Task: estimate the DFT (r2SCAN) result for the (10-1) facet of HfLa2Mg2O12WZn2 (P2/c, #13).
Answer: specific surface energy 1.23 J m-2

Q: What does DFT (r2SCAN) give for B2Ni5Ti3 (P4/mbm, #127)?
A: The computed band gap Eg is 0.00 eV.

Q: What does r²SCAN with HSE06 band edges give for a V_W center in Cu6Se8SnW (F-43m, #216) (in the growth that favours it most)?
A: The energy of formation for net charge -2 with the electron chemical potential at the VBM is 3.64 eV.

Q: What does DFT (r2SCAN) give for alpha-copper gallium oxide?
A: The combined compliance S11 + S12 (0 K) is 3.30 1/TPa, the 0 K compliance matrix element S13 is -0.67 1/TPa and the 0 K compliance matrix element S33 is 2.27 1/TPa.

Task: estimate the r²SCAN+rVV10 result for C8H10O4 (P-1, #2).
Answer: minimum H–O interatomic distance 1.01 Å, minimum C–H interatomic distance 1.08 Å and minimum C–O interatomic distance 1.23 Å

Task: estimate the DFT (r2SCAN) result for LaCu2Al (R-3m).
Answer: stiffness coefficient c11 147 GPa, stiffness coefficient c12 50.7 GPa, stiffness coefficient c13 53.0 GPa, stiffness coefficient c33 97.6 GPa, stiffness coefficient c44 15.7 GPa and stiffness coefficient c14 -4.9 GPa

Q: What does r²SCAN+rVV10 give for PSe5Zr4 (C2/m, #12)?
A: The density is 5.74 g/cm³, the E_compound − E_competing phases is 32 meV per atom, the E_coh is 5.67 eV per atom and the total DOS at the Fermi energy is 0.35 per eV per atom.

Q: What does DFT (r2SCAN) give for B2SiV5 T2 phase?
A: The computed band gap Eg is 0.00 eV.

Task: estimate the DFT (r2SCAN) result for AlCuHfZn (F-43m, #216) (remark: doubtful).
Answer: electronic DOS in a window of about ±0.2 eV centered on the Fermi energy 0.278 states/eV per atom and mean carrier speed at the Fermi energy 5.626 10⁵ m/s

Q: What does DFT-PBEsol give for AlBeGaSe4 (I-4, #82)?
A: The frequency of the lowest Γ-point optical mode (negative values denote imaginary frequencies) is 90.89 cm⁻¹, the direction-averaged optical dielectric constant is 7.127 and the orientationally averaged refractive index in the long-wavelength limit is 2.670.

Q: What does r²SCAN+rVV10 give for BrSeTa (C2/m, #12)?
A: The unscreened Drude plasma energy is 1.69 eV, the lowest unscreened intraband plasma energy over electric-field directions is 0.95 eV, the lowest-energy plasmon is 1.56 eV, the width of the transparency window above the plasmon is 0.00 eV, the total solar absorptance of an opaque surface is 71 % and the luminous transmittance T_lum for a 10 nm thin film is 66 %.

Q: What does r²SCAN+rVV10 shifted to the HSE06 gap give for K2Ni(C4O2S2)2·2H2O (P2_1/c, #14)?
A: The long-wavelength limit of the optical refractive index n∞ is 1.98, the electronic part of the relative permittivity (εel) is 3.92, the refractive index n (λ = 589 nm) is 2.09, the optical birefringence (λ → ∞) is 0.640, the birefringence Δn at 589 nm is 0.778 and the direct-transition absorption onset at α = 1 × 10⁴ cm⁻¹ is 2.77 eV.

Q: What does DFT (r2SCAN) give for Ga4Mg6Sr (P-6m2, #187)?
A: The stiffness coefficient c11 is 74.5 GPa, the stiffness coefficient c12 is 36.2 GPa, the stiffness coefficient c13 is 25.1 GPa, the stiffness coefficient c33 is 101 GPa and the stiffness coefficient c44 is 39.9 GPa.

Task: estimate the r²SCAN+rVV10 result for a δ-Ni2Si(001)/tetragonal gold(I) iodide (001) stack.
Answer: shortest interatomic distance across the interface 2.56 Å and dipole potential step across the interface 0.47 eV

Q: What does rVV10 give for CoNbSe2 (P-4m2, #115) (+1.2% biaxial strain in the (001) plane)?
A: The strain energy per atom is 2.360 meV per atom and the half-trace of the in-plane stress tensor (compression negative) is 1.509 GPa.

Task: estimate the DFT (r2SCAN) result for silver gallium telluride (I4/mcm, #140).
Answer: electronic DOS in a window of about ±0.2 eV centered on the Fermi energy 0.119 states/eV per atom

Task: estimate the r²SCAN shifted to the HSE06 gap result for Cu2S2SeZr (C2/m, #12).
Answer: long-wavelength limit of the optical refractive index n∞ 3.05, electronic part of the relative permittivity (εel) 9.28, refractive index n (λ = 589 nm) 3.63, optical birefringence (λ → ∞) 0.073, birefringence Δn at 589 nm 0.129 and direct-transition absorption onset at α = 1 × 10⁴ cm⁻¹ 1.55 eV

Q: What does r²SCAN+rVV10 give for a cubic boron phosphide (110)/tetragonal copper indium sulfide (110) stack?
A: The work of separation per unit area is 1.16 J m-2, the shortest interatomic distance across the interface is 1.89 Å and the dipole potential step across the interface is 0.508 eV.

Q: What does HSE06 with spin-orbit coupling where it matters, averaged at 300 K, over all directions give for GaSiTe (R-3m, #166)?
A: The avg. mh* at the HSE06 level is 0.28 m₀.

Task: estimate the DFT (r2SCAN) result for B4Co4Mg (Cmme, #67).
Answer: Co 3d partial density of states at the Fermi level per eV per Co atom 0.63 and B 2p partial density of states at the Fermi level per eV per B atom 0.081

Task: estimate the hybrid DFT (HSE06) result for DyCuPb (P63mc).
Answer: undoped a-axis Seebeck coefficient at 300 K -10 μV K⁻¹, undoped a-axis Seebeck coefficient at 600 K -19 μV K⁻¹, undoped a-axis Seebeck coefficient at 900 K -25 μV K⁻¹, Sc (undoped, 300 K) -12 μV K⁻¹, Sc (undoped, 600 K) -23 μV K⁻¹ and Sc (undoped, 900 K) -31 μV K⁻¹

Task: estimate the hybrid DFT (HSE06) result for Al2F2Mg3O10Si2Sr (C2, #5).
Answer: computed minimum vertical gap between the valence and conduction bands 6.86 eV and density 3.32 g/cm³

Task: estimate the r²SCAN with HSE06 band edges result for a Cl_O center in Al4O8Si (C2/m, #12) (site 4i at 0.36 0 0.54, in the growth that favours it most).
Answer: energy of formation for net charge +1 with the electron chemical potential at the VBM -1.30 eV and energy of formation for net charge -1 with the electron chemical potential at the VBM 9.79 eV

Q: What does DFT (r2SCAN) give for Hf2Ni6Al (P-3m1)?
A: The free-carrier plasma frequency is 3.44 eV, the RMS Fermi velocity is 3.66 ×10⁵ m/s, the interconnect figure of merit ρλ is 17.0 ×10⁻¹⁶ Ω m², the min. plasma freq. is 3.22 eV, the maximum plasma energy ħω_p is 3.85 eV and the resistivity–mean free path product along the best axis is 14.9 ×10⁻¹⁶ Ω m².

Task: estimate the DFT (r2SCAN) result for CoNiSnZn (F-43m, #216).
Answer: 450 nm reflectance 47 %, 550 nm reflectance 48 %, 633 nm reflectance 43 % and 650 nm reflectance 44 %

Task: estimate the hybrid DFT (HSE06) result for C12H18N4O6U (P-1, #2).
Answer: computed minimum vertical gap between the valence and conduction bands 3.40 eV, computed band gap including spin-orbit coupling 3.25 eV and computed lowest direct bandgap including spin-orbit interaction 3.25 eV

Q: What does r²SCAN shifted to the HSE06 gap give for BCl2CsO3Zn2 (R32, #155)?
A: The no(589 nm) is 1.57 and the nc(589 nm) is 1.58.

Q: What does hybrid DFT (HSE06) give for CuAu-type copper indium sulfide (+0.5% biaxial strain in the (001) plane)?
A: The lattice parameter a is 3.968 Å, the unit cell dimension c is 5.487 Å, the density is 4.660 g/cm³, the mean nearest-neighbour distance is 2.380 Å, the shortest Cu–neighbor distance in the first coordination shell is 2.347 Å and the longest Cu–X distance (X = first-shell neighbor) is 2.347 Å.
As measured, unstrained CuInS2 (chalcopyrite, I-42d) has a density of 4.75 g/cm³. As measured, unstrained CuInS2 (P-4m2) has a = 3.932, c = 5.498 Å (single crystal, single-crystal X-ray diffraction).

Task: estimate the r²SCAN+rVV10 result for amorphous aluminum boron yttrium oxide (B/(Al+B+Y) = 0.22, Y/(Al+B+Y) = 0.22) (remark: a learned potential made the glass).
Answer: density 3.55 g/cm³

Task: estimate the DFT (r2SCAN) result for Mn2S4Sn (Cmmm, #65).
Answer: rms vibrational amplitude of S in the a direction at 298 K 0.092 Å, root mean square displacement (RMSD) of S along the crystallographic b axis at 298 K 0.089 Å and rms thermal displacement of S atoms parallel to c at 298 K 0.089 Å

Task: estimate the r²SCAN+rVV10 result for Y2SnSb (Cmcm).
Answer: stiffness coefficient c11 116 GPa, stiffness coefficient c12 28.1 GPa, stiffness coefficient c13 67.9 GPa, stiffness coefficient c22 148 GPa, stiffness coefficient c23 17.3 GPa and stiffness coefficient c33 115 GPa

Q: What does DFT (r2SCAN) give for the (041) facet of BaF5La (C2/c, #15)?
A: The specific surface energy is 0.49 J m-2.